Computed values

Calculations on monoclinic Pt1 Rh6 W1 (space group C2/m) with r2SCAN yield an EFG asymmetry (W) of 0.95. Calculations on the Fe_Ga defect in monoclinic Ag2 Ga2 Se3 Te1 (space group C2) (under the most favorable growth conditions for the defect) with r²SCAN+rVV10 with HSE06 band edges yield a defect formation energy E^f for a mid-gap Fermi level of 0.33 eV. Calculations on Ba vacancy in Ba2HfSe2S2 (space group I4/mmm) (in the growth that favours it most) with r²SCAN+rVV10 with HSE06 band edges (remark: further charges may be stable) yield a defect formation energy E^f for a mid-gap Fermi level of 1.64 eV. Calculations on Hf3IrPd2Al3 (space group P-62m) with r2SCAN yield a Hf 5d projected DOS at the Fermi level (states/eV per Hf atom) of 0.76, an Ir 5d projected DOS at the Fermi level (states/eV per Ir atom) of 0.37, a Pd 4d projected DOS at the Fermi level (states/eV per Pd atom) of 0.17 and an Al 3p projected DOS at the Fermi level (states/eV per Al atom) of 0.41. With HSE06, we obtain for the Cu_Ga–S_As pair in GaAs (gallium(III) arsenide) a magnetic moment (q = 0) of 1 μ_B and a magnetic moment (q = -1) of 0 μ_B. Calculations on orthorhombic Ge1 La3 Rh1 (space group Pnma) with r2SCAN yield a Fermi-level density of states of 0.84 per eV per atom. With HSE06, we obtain for triclinic O4 Rb4 Sn1 (space group P-1) a theoretical Eg^dir of 3.86 eV, a bandgap calculated with spin–orbit coupling (SOC) of 3.80 eV and a theoretical lowest direct energy gap with spin–orbit effects of 3.86 eV. With r²SCAN + SOC, we obtain for trigonal Cr5 S2 Se6 (space group P-3m1) a MAE/V of 0.73 MJ/m³, an anisotropy energy E_ani of 0.23 meV per magnetic atom, a magnetocrystalline anisotropy field μ₀H_A of 5.0 T, a magnetic hardness parameter κ of 2.59, a theoretical maximum energy product of 27 kJ/m³ and a magnetization due to electron spin of 0.37 T. With PBEsol+D3, we obtain for orthorhombic Au1 Cl1 S2 (space group C2221) (uniaxial strain ∥ [100]: +1%) an electron effective mass m* of 0.44 m₀. Calculations on monoclinic Bi3 Se2 Te2 (space group C2/m) with r²SCAN+rVV10 (remark: metallic, and in good metals electrons carry most of the heat) yield a K/μ of 4.01, a longitudinal wave velocity of 2.33 km/s, a transverse elastic wave velocity vt of 1.01 km/s, an average elastic wave velocity vm of 1.14 km/s, a θD of 104 K and an amorphous limit of the lattice thermal conductivity of 0.23 W/mK. With r2SCAN, we obtain for tetragonal Ag1 Cu2 S4 Sb1 (space group I-42m) an interband contribution to ε2 at 3 eV of 8.7 and an interband contribution to ε2 at 5 eV of 5.9. With HSE06, we obtain for orthorhombic As1 Sc1 Te1 (space group Pnma) a theoretical band-gap energy of 0.5 eV. With r2SCAN, we obtain for tetragonal Al2 Ga1 P2 Sb1 (space group I-4m2) (under 3 GPa pressure) a change in cell volume of -3.614 %. With PBEsol, we obtain for rhombohedral Ac1 Cs1 Se2 (space group R-3m) a low-frequency dielectric constant of 12. With r²SCAN+rVV10, we obtain for tetragonal As4 Ba4 Si1 (space group P42/nmc) a volume of 33 Å³/atom. When As4 Ba4 Si1 (P-43n) is measured, the volume is 32.73 Å³/atom (diffraction). Calculations on monoclinic Li3 Mn1 O6 Ru1 (space group C2) with r²SCAN+U yield an electron effective mass m* of 8.20 m₀. With PBEsol, we obtain for rhombohedral Se1 Ti3 (space group R-3c) a volume of 18 Å³/atom. With HSE06, we obtain for a monoclinic Cd2 Mg2 Se1 Te3(11-1) slab (space group C2) (MgCdTeSe termination above Mg, from the bulk band edges) an E_vac − E_CBM of 3.6 eV. With r²SCAN+U, we obtain for Nd4V5Si4O22 (space group P-1) a rigidity modulus of 82.0 GPa, a Young's modulus E of 211 GPa, a Poisson ratio of 0.29, a density of 5.28 g/cm3, a bulk modulus B of 166 GPa and a universal anisotropy of 0.29. With r²SCAN+U shifted to the HSE06 gap, we obtain for coffinite (uranium orthosilicate) a refractive index extrapolated to infinite wavelength of 1.89, an ε_inf of 3.57, an index of refraction at 589 nm of 1.92, an optical birefringence (λ → ∞) of 0.038, a birefringence value (Δn) at λ = 589 nm of 0.037 and a reciprocal dispersive power of 36. In experiments on USiO4 (I41/amd), the refractive index is 1.83 (coffinite, at 589 nm, average index, synthetic). Calculations on tetragonal Al1 Ca2 Sr1 (space group P4mm) with PBEsol yield a softest optical mode frequency at q = 0 (negative if unstable) of 87.70 cm^-1, a phonon contribution to the basal-plane electrical resistivity at 300 K of 36.41 μΩ cm, a c-axis resistivity due to electron-phonon scattering at 300 K of 37.42 μΩ cm, an electron-phonon interaction constant lambda of 0.390 and a mean free path le of conduction electrons at 300 K of 6.558 nm. Calculations on hexagonal H7 Li1 Mg2 Ru1 (space group P63/mmc) with HSE06 yield a theoretical band-gap energy of 4.5 eV. Calculations on Ni2IrTe6 (space group C2/m) with r²SCAN+rVV10 yield a color coordinate L* of 81, an a* coordinate in CIELAB color space of 0.00, a yellowness (b*) of 6 and a C* of 6. With r2SCAN, we obtain for monoclinic Ba2 O7 Si2 Zn1 (space group C2/c) a wavenumber of the most intense infrared band of 895 cm^-1, an intensity of the strongest IR band of 1414 km/mol, an IR intensity summed over all modes of 7133 km/mol and a highest polar LO phonon frequency of 1051 cm^-1. With r2SCAN, we obtain for tetragonal Ag5 Al1 Ca2 Zn2 (space group P4/mbm) a Fermi-level density of states of 0.37 per eV per atom. With r²SCAN shifted to the HSE06 gap, we obtain for Eu2YTaO6 (space group P21/c) a refractive index extrapolated to infinite wavelength of 2.25, an ε_inf of 5.07, an index of refraction at 589 nm of 2.76, an optical birefringence (λ → ∞) of 0.051, a birefringence value (Δn) at λ = 589 nm of 0.221 and an optical absorption edge at 1 μm⁻¹ (direct transitions only) of 2.14 eV. Calculations on tetragonal Ir4 La2 Sb3 Sc1 (space group P-4m2) with r2SCAN yield a N(EF) with SOC of 0.55 per eV per atom. Calculations on triclinic Be2 Br3 Cl3 Cs2 (space group P1) with PBEsol yield an average electronic part of the relative permittivity of 2.789 and an orientationally averaged refractive index in the long-wavelength limit of 1.670. Calculations on triclinic Mn2 Nb1 Ni3 O24 P6 (space group P1) with r²SCAN+U yield a hole mass along an axis tilted 7° from [01−1] of 2.7 m₀, a hole band mass in a direction inclined at 8° to [100] of 3.6 m₀ and a hole eff. mass (27° from ab-plane normal) of 6.0 m₀. With r²SCAN+rVV10, we obtain for triclinic C22H22MnN8O6S2 (space group P-1) a density of states effective mass for electrons of 7.2 m₀, an effective conduction band density of states (300 K) of 4.8e+20 cm⁻³, an energy separation to the next conduction band of the same spin of 0.94 eV, a spin splitting between the conduction band edges of 0.01 eV, a hole DOS effective mass of 14 m₀ and an effective density of states at the valence band edge at 300 K of 1.3e+21 cm⁻³. Calculations on cubic In1 Ir1 Mg1 Zr1 (space group F-43m) with r2SCAN yield a largest linear electro-optic coefficient of 1.05 pm/V, a maximum electro-optic figure of merit n³r of 84.3 pm/V, a largest electro-optic n³r normalised to the permittivity along the field of 2.37 pm/V and a refractive index n of 4.311. Calculations on rhombohedral Li3 Pa3 Se8 V1 (space group R-3m) with r2SCAN yield a ρλ along the worst axis of 121 ×10⁻¹⁶ Ω m² and a transport spin polarisation of 100 %.